DFT results

| Compound | Space group | System | Functional | Remark | Result | measured |
|---|---|---|---|---|---|---|
| RTP (rubidium titanyl phosphate) | - | O self-interstitial | HSE06 hybrid DFT | - | transition level (2−/0) above Ev 3.54 eV; transition level (2−/0) below Ec 1.25 eV | - |
| Al2SrSb2O7 | R32, no. 155 | - | AFQMC on cohesion (against r2SCAN) | - | AFQMC correction to the cohesive energy -0.01 eV atom⁻¹ | - |
| CrI3 (chromium triiodide) | Pm-3m, no. 221 | - | optB86b-vdW+U | - | electronic DOS in a window of about ±0.2 eV centered on the Fermi energy 1.489 states/eV per atom; average Fermi velocity 2.763 10⁵ m/s; DOS spin polarization near EF 11.90 %; largest local spin magnetic moment μ_spin 4.507 Bohr magnetons | CrI3 (R-3): ordered moment 3 μB (for Cr, 4 K, neutron powder diffraction) |
| Fm-3m RbBr(100) on P2/c ZnWO4(110), fit 2 | - | - | r2SCAN+rVV10 | - | interfacial work of separation 0.537 J m⁻²; shortest nearest-neighbor distance across the interface 2.41 Å; interface dipole Δ -2.65 eV | - |
| Ta2Zr3N6 | P-3m1, no. 164 | - | r2SCAN meta-GGA | - | net spin moment 0.00 μ_B/atom | - |
| orthorhombic LaGaO3 | Pnma | (100) surface | r2SCAN+rVV10 | - | surface energy per unit area 1.57 J m⁻² | - |
| PdF2-type cobalt fluoride | - | temp. 600 K | r2SCAN+U | - | third-order force as a percentage of the second-order force for classical thermal displacements 28; four-phonon percentage of the total scattering rate of heat-carrying phonons 13; 100 × κC/(κP + κC) 23 | - |
| Ba3AgAl | P21/m | - | r2SCAN meta-GGA | - | nearest-neighbour Al–Al distance 2.65 Å; Ba–Ag nearest-neighbor distance 3.48 Å; Ba–Al nearest-neighbor distance 3.56 Å | - |
| KBaPO4 (potassium barium phosphate) | Pnma, no. 62 | - | HSE06 hybrid DFT | - | theoretical direct band gap 6.91 eV; theoretical band gap including spin-orbit coupling 6.91 eV | - |
| Sn2CuNi | Pmma, no. 51 | - | r2SCAN meta-GGA | - | CIELAB lightness L* 82; colour parameter a* 2; CIE 1976 b* coordinate 1; chroma (C*ab) 3 | - |
| Co3Mn | Fm-3m, no. 225 | - | r2SCAN meta-GGA | - | modulus of rigidity 103 GPa; modulus of elasticity in tension 260 GPa | - |
| CrPdLiO4 | Imma, no. 74 | - | r2SCAN+U | - | modulus of rigidity 64 GPa; modulus of elasticity in tension 164 GPa | - |
| Rb4Li2BiSb | Amm2 | +3% uniaxial strain along [001], other dimensions held | HSE12 | - | theoretical smallest valence-to-conduction band gap at the same k-point 1.341 eV; strain energy 2.456 meV per atom; uniaxial stress σ (positive in tension) 0.626 GPa | - |
| CuRaO2 | Cmcm, no. 63 | - | r2SCAN shifted to the HSE06 gap | - | theoretical optical absorption onset relative to Eg 0.34 eV; direct absorption edge (α = 10 μm⁻¹) 3.16 eV; α_direct at λ = 589 nm 0.00 per μm; ideal PCE at 0.5 μm absorber thickness (direct transitions only) 2.8 % | - |
| EuHCl (europium hydride chloride) | P4/nmm, no. 129 | - | r2SCAN meta-GGA | - | europium phonon band centre 91 cm-1; hydrogen phonon band centre 889 cm-1; chlorine phonon band centre 158 cm-1 | - |
| amorphous Al47Hf39Si14 oxide | - | - | r2SCAN+rVV10 | a learned potential made the glass | k_min(300 K) in the Cahill-Pohl model 1.1 W/(m K); high-temperature amorphous limit of thermal conductivity (Cahill–Pohl) 1.3 W/(m K); speed of sound (longitudinal) 5.60 km s⁻¹; transverse sound velocity vt 2.99 km s⁻¹ | - |
| Hg2CuTe3 | Imm2, no. 44 | - | r2SCAN meta-GGA | - | net spin moment 0.00 μ_B/atom | - |
| TaWMo2 | Cmmm | - | PET-OMat-S (machine-learned potential) | - | wavenumber of the lowest-lying optical phonon at the Brillouin zone centre (negative if imaginary) 85.26 cm-1 | - |
| Sc2IrPd3Si4 | P-4m2 | 193Ir Mössbauer spectrum | r2SCAN meta-GGA | - | Ir isomer shift relative to Ir metal 0.04 mm/s | - |
| YInSe3 | R-3 | neutral Se vacancy, 30-atom cell, from the pure elements | DFT (PBEsol) | - | formation enthalpy 2.13 eV | - |
| In2Ga3P5 | Imm2 | -1.6% biaxial strain in the (100) plane | HSE06 hybrid DFT | - | length of lattice vector a 4.020 Å; b lattice parameter 19.68 Å; lattice constant c 5.539 Å; density ρ 4.500 g/cc; mean NN distance 2.376 Å; distance from gallium to the closest atom in its first coordination shell 2.336 Å | - |
| Ta3CeO9 | C2/m, no. 12 | - | r2SCAN+U | - | net spin moment 0.00 μ_B/atom | - |
| Ag5Mg7Ca | Imm2, no. 44 | - | r2SCAN meta-GGA | - | nearest-neighbour Ag–Ag distance 2.79 Å; Mg–Ag nearest-neighbor distance 2.79 Å; Ca–Mg nearest-neighbor distance 3.27 Å | - |
| YAsS | P4/nmm, no. 129 | - | r2SCAN meta-GGA | - | nearest-neighbour As–As distance 2.70 Å; Y–S nearest-neighbor distance 2.79 Å | - |